- B20 RuSi, point defect Zn(Si), 1-in-16 replacement: LDA (remark: doubtful: it includes the strain energy of another functional's geometry) substitution energy E_sub 1.51 eV
- CoSi2 on Si(001), with segregated Ba: r²SCAN interface energy 1.12 J/m²
- Ba2U3S8 (C2/m): r2SCAN+rVV10 heat of formation -1.98 eV atom⁻¹
- Tl2VF4 (I4/mmm): r2SCAN+U m*_DOS (electrons) 1.2 mₑ, 300 K effective density of conduction-band states NC 3.2e+19 per cm³, gap to the next-higher conduction band in the same spin channel 0.04 eV, valence-band density-of-states effective mass 37 mₑ, effective DOS Nv (T = 300 K) 5.6e+21 per cm³, ΔE to next VB (same spin) 0.00 eV
- La3RhSn3Ge2 (P-62m): HSE calculated E_gap 0.00 eV
- Ge7Se6Te (C2/m), pressure: 6 GPa: r²SCAN average volume per atom 21.0 Å³ per atom
- Cs2MgU2S6 (C2/m): r2SCAN+rVV10 total DOS at the Fermi energy calculated with SOC 0.22 per eV per atom
- KNd(SO4)2 (P-1): r²SCAN minimum S–O interatomic distance 1.47 Å, minimum Nd–O interatomic distance 2.42 Å, minimum K–O interatomic distance 2.67 Å
- KScF4 (C2/m): r²SCAN heat of formation -3.89 eV atom⁻¹
- CdTi2O5 (Cmcm): HSE06 with spin-orbit coupling where it matters, at 300 K HSE06 electron DOS mass 2.76 mₑ
- Sr6ZnIn (I4/mmm): r²SCAN (remark: metallic, and in good metals electrons carry most of the heat) ratio of bulk to shear moduli (K/G) 1.44, longitudinal sound velocity vL 3.19 km/s, transverse speed of sound 1.91 km/s, mean sound speed 2.12 km/s, Debye characteristic temperature 179 K, minimum lattice thermal conductivity 0.32 W/(m K)
- Gd3In5 (Cmcm): r²SCAN bulk modulus K 61 GPa
- monoclinic Cu2GeS3 (Cc), +1.6% uniaxial strain along [001]: HSE calculated lowest direct bandgap 1.174 eV [expt.: unstrained Cu2GeS3 (Cc): band gap = 1.59 eV (exciton photoluminescence)]
- LaInPO (R-3m), holes in the valence band: HSE06 with spin–orbit coupling largest ratio of power factor to scattering time at room temperature 7.1 ×10¹⁰ W/(m K² s), largest ratio of power factor to scattering time at 600 K 14 ×10¹⁰ W/(m K² s), largest ratio of power factor to scattering time at 900 K 21 ×10¹⁰ W/(m K² s)
- ScMgRh4Ga2 (P4/mmm): r²SCAN Sc 3d PDOS per atom integrated over occupied states 1.8, barycentre of the filled part of the Sc 3d band referenced to the Fermi energy -2.75 eV, Rh 4d PDOS per atom integrated over occupied states 8.5, barycentre of the filled part of the Rh 4d band referenced to the Fermi energy -2.49 eV, Ga 4s PDOS per atom integrated over occupied states 1.2, barycentre of the filled part of the Ga 4s band referenced to the Fermi energy -7.19 eV
- IrO2F (Cc): r²SCAN stiffness matrix element C44 95.1 GPa, stiffness matrix element C55 134 GPa, stiffness matrix element C66 61.1 GPa, stiffness matrix element C15 83.8 GPa, stiffness matrix element C25 -66.3 GPa, stiffness matrix element C35 28.3 GPa